Calculated properties

Compound & Symmetry & Case & Functional & Result & observed \\
\hline
Sc₄CuC₂S & P-6m2, No. 187 & - & r²SCAN & energy above the convex hull 95 meV atom⁻¹; cohesive energy 5.71 eV/atom; Fermi-level density of states 0.41 per eV per atom; bare linear specific-heat coefficient γ_b 7.68 mJ/(mol K²); volumetric mass density 3.99 g/cm³ & - \\
CsCl-type rubidium iodide (RbI) & Pm-3m, No. 221 & - & r2SCAN+rVV10, harmonic, at constant volume & r2SCAN harmonic phonon heat capacity at 298 K 49.6 J/(mol K) & RbI (Fm-3m): heat capacity 53.2 J/(mol K) (298.15 K, evaluated compilation) \\
Au5Sn with Ni on 4 of 20 Au sites and Zn on 2 of 4 Sn sites & - & - & r²SCAN & volume change vs. the unreacted elements -2.65 %; formation enthalpy -0.0267 eV/atom; signed distance to the convex hull of competing phases (negative if stable) 0.079 eV/atom & - \\
CrMoP2 & P-6m2 & P-6m2 order with 6% unlike pairs & PBEsol+DMFT & electronic specific heat coefficient C_el/T 7.320 mJ/(mol K²) & - \\
CrCo₄Ga₃ & P4/mmm, No. 123 & - & r²SCAN & energy above the convex hull 37 meV atom⁻¹; cohesive energy 3.97 eV/atom; Fermi-level density of states 0.43 per eV per atom; bare linear specific-heat coefficient γ_b 8.16 mJ/(mol K²); volumetric mass density 8.89 g/cm³ & - \\
Fe₄RhPt & Cmmm, No. 65 & - & r²SCAN & energy above the convex hull 15 meV atom⁻¹; cohesive energy 5.17 eV/atom; Fermi-level density of states 0.72 per eV per atom; bare linear specific-heat coefficient γ_b 10.14 mJ/(mol K²); volumetric mass density 11.07 g/cm³; ΔE_f with SOC -0.206 eV/atom & - \\
Ru2As3Bi & Pm & - & PBEsol+DMFT & electronic specific heat coefficient C_el/T 0.570 mJ/(mol K²) & - \\
YZr₄N₄ & I4/m, No. 87 & - & r2SCAN, quasi-harmonic to first order, at constant pressure, with the electrons' part, if any & heat capacity at constant pressure at 300 K (r2SCAN) 188.1 J/(mol K) & - \\